Calculated properties

| Compound | Symmetry | System | Method | Remark | Result | experiment |
|---|---|---|---|---|---|---|
| strontium cobalt neptunium oxide Sr2CoNpO6 | P2_1/c, No. 14 | - | r2SCAN+U | - | unsigned quadrupole coupling constant (QCC) of Co 100 MHz; max. NQR freq. (Co) 21.4 MHz | - |
| C11H10CdN2O5 | P-1 | - | r2SCAN+rVV10 | - | number of 2p electrons per carbon atom in filled states 2.6; occupied C 2p band centre relative to the VBM -4.86 eV; number of 2p electrons per oxygen atom in filled states 4.8; occupied O 2p band centre relative to the VBM -3.40 eV | - |
| ScIn3S6 | I41/amd | - | G0W0 from r2SCAN (with r2SCAN's spin-orbit coupling added) | - | calculated direct QP gap minus fundamental QP gap (G_0W_0, SOC included) 0.09 eV | - |
| Tm2Ti2O7 | Fd-3m | interstitial Ti, in the growth that favours it most | r2SCAN with HSE06 band edges | - | formation energy at the VBM for charge state +4 -9.35 eV; formation energy at the VBM for charge state +3 -6.17 eV; formation energy at the VBM for charge state +2 -2.85 eV; formation energy at the VBM for charge state 0 4.42 eV; formation energy at the VBM for charge state -1 7.75 eV | - |
| TiFe2Co5 | I4/mmm | - | r²SCAN | doubtful | average DOS within approximately ±0.2 eV of the Fermi level 0.780 states/eV per atom; spin polarization near the Fermi level -18.01 %; largest local spin magnetic moment μ_spin 3.062 Bohr magnetons | - |
| chalcopyrite cadmium silicon arsenide | I-42d, No. 122 | - | r²SCAN | - | calculated minimum direct energy gap 1.09 eV | band gap = 1.6 eV |
| cobalt gold silicide CoAu7Si2 | I4/mmm, No. 139 | same cell size and shape as CoPt7Si2 | PBEsol+SOC | doubtful | average DOS within approximately ±0.2 eV of the Fermi level 0.770 states/eV per atom | - |
| Ba2NiTe4O10Cl2 | P-1, No. 2 | - | r2SCAN+U | - | calculated minimum direct energy gap 3.64 eV; calculated band gap in the presence of spin-orbit coupling 3.57 eV | - |
| ZnNiPd6 | P4/mmm | - | PBEsol+DMFT | - | long-time d-shell moment in the paramagnet (maximum over sites) 0.682 Bohr magnetons; maximum instantaneous local moment of a d shell 1.045 Bohr magnetons | - |
| Ga4GeSb2Te | I-42m, No. 121 | conduction-band electrons | r2SCAN+SOC | The undoped crystal's own electrons and holes change the coefficient by 10 μV/K or more up to 10¹⁸ per cm³ at 600 K and up to 10¹⁹ at 900 K, and the second set's often at heavier doping and lower temperature too. Those values hang on the gap, and on giving electrons and holes the same relaxation time. r2SCAN usually makes a gap too narrow. HSE06 gives these bands a gap of 0.74 eV | peak thermoelectric power factor per relaxation time at 300 K for a thermopower magnitude of 100 μV/K or more 4.2 ×10¹⁰ W/(m K² s); peak thermoelectric power factor per relaxation time at 600 K for a thermopower magnitude of 100 μV/K or more 18 ×10¹⁰ W/(m K² s); peak thermoelectric power factor per relaxation time at 900 K for a thermopower magnitude of 100 μV/K or more 57 ×10¹⁰ W/(m K² s) | - |
| P213 RuSi(110) on Fm-3m Rb2Se(110) | - | - | r2SCAN+rVV10 with HSE06 band edges | - | valence-band offset (film minus the substrate) 2.12 eV; conduction-band offset (film minus the substrate) 0.18 eV | - |
| Sr2Cu2CoO2S2 | I4/mmm, No. 139 | neutral O vacancy (VO), under oxygen-rich conditions | r²SCAN | - | E_f 4.74 eV | - |
| Au4TeO5 | I4mm, No. 107 | - | HISS | - | calculated Eg 0.00 eV | - |
| iron germanide Fe7Ge3 | C2/m, No. 12 | - | r²SCAN | - | mean Bader atomic volume of iron 11.4 Å^3; mean Bader atomic volume of germanium 15.2 Å^3 | - |
| Ba2TeSe | R-3m | (10-11) surface, ending in half a plane of Te over Ba | r2SCAN+rVV10 | - | calculated surface band gap 1.53 eV | - |
| hafnium zirconium oxide Hf7ZrO16 | P1, No. 1 | (001)-oriented surface, top layer 2 O, then 2 O and HfZr, from the bulk band edges | HSE | - | surface electron affinity (EA) 2.84 eV | - |